Simulation summary

With DFT (PBEsol), we obtain for MgZnPb4Sn2Se4S4 [Pm] a ΔE$_f$ of -0.58 eV atom⁻¹.

As measured, Co2FeGe (Fm-3m) has a formation enthalpy of -46.39 kJ/mol, or -0.1202 eV/atom (powder, 298 K, high-temperature direct synthesis calorimetry). With revTPSS, we obtain for Heusler Co$_2$FeGe a ΔE$_f$ of -0.25 eV atom⁻¹.

With r2SCAN meta-GGA, we obtain for PaGeO4F [C2/m] a ΔE$_f$ of -2.99 eV atom⁻¹.

With r2SCAN meta-GGA, we obtain for Cl1 Na2 O2 [#12] a ΔE$_f$ of -1.34 eV atom⁻¹.

With AM05, we obtain for Ag3 Nb4 [#191] (remark: doubtful: it includes the strain energy of another functional's geometry) a ΔE$_f$ of 0.29 eV atom⁻¹.

Calculations on Cu2 S1 Se3 Si1 Zn1 [#1] with r2SCAN meta-GGA yield a ΔE$_f$ of -0.54 eV atom⁻¹.

With DFT (PBEsol), we obtain for Al1 As5 Ga4 [#160] a ΔE$_f$ of -0.34 eV atom⁻¹.

Calculations on B1 Li1 O3 Sr1 [#14] with DFT (PBEsol) yield a ΔE$_f$ of -2.70 eV atom⁻¹.